Computed values

amorphous Se₅₁Si₄₉ by r²SCAN+rVV10 (remark: a learned potential made the glass) → vibrational entropy at 300 K 3.70 k_B per atom, zero point energy EZP 44.2 meV/atom
VBO₄ (#152), element: V by harmonic phonons in HSE06 (as a correction to r²SCAN's) → first phononic band gap edge ratio ω_top/ω_bottom from HSE06 (1 when there is no gap) 1.4, HSE06 zero-point energy 100.7 meV/atom, HSE06 vibrational entropy S_vib at 298 K 87.0 J/(mol K), heat capacity at 298 K in the harmonic approximation (HSE06) 90.0 J/(mol K), vanadium phonon band centre (HSE06 hybrid functional) 447 cm^-1, ⟨F⟩_V (HSE06) 880 N/m
tetragonal Mo₂B (#140), -0.5% axial strain in the [001] direction by PBEsol+DMFT → electronic specific heat coefficient Cel/T 5.610 mJ/(mol K²); vs expt.: unstrained Mo2B (I4/mcm): Sommerfeld coefficient 8.52 mJ/(mol K²)
MgCrO₄ (#63) by DFT (PBEsol) → lowest Γ-point phonon frequency excluding acoustic modes (imaginary reported as negative) 129.1 cm^-1, coefficient of linear expansion at 300 K averaged over the three principal axes 10.48 ppm/K, Grüneisen parameter at 300 K 0.803, constant-pressure heat capacity at 300 K 107.52 J/(mol K), absolute entropy at 298.15 K 104.88 J/(mol K)
Na₂Mn₂VTe₆ (#12) by r²SCAN+rVV10 → energy above the ground-state hull 47 meV/atom, cohesive energy of the solid 3.29 eV/atom, DOS at EF 0.41 per eV per atom, unenhanced Sommerfeld coefficient γ 10.7 mJ/(mol K²), theoretical density 5.28 g cm⁻³, formation energy with SOC -0.636 eV/atom
NbS₂ (#12) by PBEsol+DMFT → electronic specific heat coefficient Cel/T 5.433 mJ/(mol K²); vs expt.: NbS2 (P63/mmc): Sommerfeld coefficient 18.39 mJ/(mol K²) (below 10 K, from the heat capacity, on a polycrystal)
ilmenite CdSnO₃ by DFT (PBEsol) → coefficient of linear expansion at 300 K averaged over the three principal axes 7.425 ppm/K, Grüneisen parameter at 300 K 1.219, constant-pressure heat capacity at 300 K 100.85 J/(mol K), absolute entropy at 298.15 K 110.80 J/(mol K)
HfTiInC (P63mc) by r2SCAN meta-GGA → energy above the ground-state hull 21 meV/atom, cohesive energy of the solid 6.05 eV/atom, DOS at EF 0.26 per eV per atom, unenhanced Sommerfeld coefficient γ 2.44 mJ/(mol K²), theoretical density 8.98 g cm⁻³, formation energy with SOC -0.788 eV/atom